| Formula | Space group | Case | lab value | Theory | Remark | Result |
|---|---|---|---|---|---|---|
| LiBa2CuAs2 | P-6m2 | - | - | DFT-HSE06 | - | computed direct gap E_g^dir 1.11 eV; bandgap calculated with spin–orbit coupling (SOC) 1.00 eV |
| chalcopyrite BeSnAs2 | I-42d | - | - | HSE06+D3 | - | computed direct gap E_g^dir 1.42 eV; volumetric mass density 5.45 g/cm3; E_compound − E_competing phases -72 meV atom⁻¹ |
| LaTi7O12 | P1 | - | - | r2SCAN+U | - | computed direct gap E_g^dir 0.83 eV; bandgap calculated with spin–orbit coupling (SOC) 0.74 eV |
| La3Al5S12 | Ia-3d | - | - | DFT-r2SCAN | - | computed direct gap E_g^dir 2.44 eV |
| monoclinic potassium samarium dysprosium sulfide K3SmDy2S6 | C2/m, no. 12 | - | - | r2SCAN+rVV10 | 4f levels left out | computed direct gap E_g^dir 2.97 eV |
| Cs2Ce2SnSe6 | C2/m | - | - | DFT-HSE06 | - | computed direct gap E_g^dir 1.15 eV; bandgap calculated with spin–orbit coupling (SOC) 0.99 eV; computed lowest direct bandgap including spin-orbit interaction 1.00 eV |
| triclinic magnesium platinum oxide Mg3PtO5 | P-1, no. 2 | NSP calculation | - | DFT-r2SCAN | - | computed direct gap E_g^dir 2.35 eV |
| La2As4O9 | P-1 | - | - | DFT-HSE06 | - | computed direct gap E_g^dir 4.74 eV; bandgap calculated with spin–orbit coupling (SOC) 4.66 eV |
| trigonal cesium potassium chromium oxide Cs3KCr2O8 | P-3m1, no. 164 | - | - | DFT-HSE06 | - | computed direct gap E_g^dir 4.58 eV; bandgap calculated with spin–orbit coupling (SOC) 4.55 eV |
| Tl2CoF4 | C2/m | - | - | DFT-HSE06 | - | computed direct gap E_g^dir 3.95 eV; bandgap calculated with spin–orbit coupling (SOC) 3.73 eV |
| hexagonal B4Na3O12Y3 | P6_3mc, no. 186 | - | - | DFT-HSE06 | - | computed direct gap E_g^dir 4.67 eV |
| hexagonal nickel molybdenum oxide Ni2Mo3O8 | P6_3mc, no. 186 | - | - | DFT-HSE06 | - | computed direct gap E_g^dir 2.86 eV; volumetric mass density 6.30 g/cm3 |
| monoclinic molybdenum oxide Mo9O26 | P2/c, no. 13 | - | - | DFT-HSE06 | - | computed direct gap E_g^dir 0.10 eV; bandgap calculated with spin–orbit coupling (SOC) 0.08 eV; volumetric mass density 4.22 g/cm3 |
| monoclinic C4H6CuO6 | P2_1/c, no. 14 | - | - | DFT-HSE06 | - | computed direct gap E_g^dir 4.46 eV |
| tetragonal sodium gadolinium oxide NaGdO2 | I4_1/amd, no. 141 | - | - | DFT-HSE06 | - | computed direct gap E_g^dir 5.44 eV |
| tetragonal barium gadolinium zinc oxide Ba5Gd8Zn4O21 | I4/m, no. 87 | - | - | DFT-HSE06 | - | computed direct gap E_g^dir 4.77 eV |
| orthorhombic BaCINO | Pnma, no. 62 | - | - | DFT-HSE06 | - | computed direct gap E_g^dir 5.66 eV |
| hexagonal O6RbScSe2 | P6_3mc, no. 186 | - | optical gap = 4.9 eV (298 K, UV-vis diffuse reflectance) | revPBE | - | computed direct gap E_g^dir 4.14 eV |
| Ba2CaO2Cl2 | I4/mmm | - | - | DFT-HSE06 | - | computed direct gap E_g^dir 4.64 eV; bandgap calculated with spin–orbit coupling (SOC) 4.63 eV |
| BaBi2S4 | Cmcm | - | - | DFT-HSE06 | - | computed direct gap E_g^dir 1.46 eV; bandgap calculated with spin–orbit coupling (SOC) 0.72 eV; computed lowest direct bandgap including spin-orbit interaction 0.72 eV |
| cubic rubidium yttrium fluoride Rb3YF6 | Fm-3m, no. 225 | - | - | DFT-HSE06 | - | computed direct gap E_g^dir 7.88 eV; bandgap calculated with spin–orbit coupling (SOC) 7.83 eV |
| Li2BaP2O7 | C2/c | - | - | DFT-HSE06 | - | computed direct gap E_g^dir 7.56 eV; bandgap calculated with spin–orbit coupling (SOC) 7.43 eV |
| Sr2SnO4 | Cmce | - | optical gap = 4.6 eV (roughly, at an unstated temperature, by optical absorption) | r2SCANh | - | computed direct gap E_g^dir 4.69 eV; bandgap calculated with spin–orbit coupling (SOC) 4.60 eV; volumetric mass density 5.76 g/cm3; E_compound − E_competing phases -10 meV atom⁻¹ |
| trigonal AsBr6CsPb | P312, no. 149 | - | - | DFT-HSE06 | - | computed direct gap E_g^dir 3.64 eV; bandgap calculated with spin–orbit coupling (SOC) 3.34 eV; computed lowest direct bandgap including spin-orbit interaction 3.41 eV |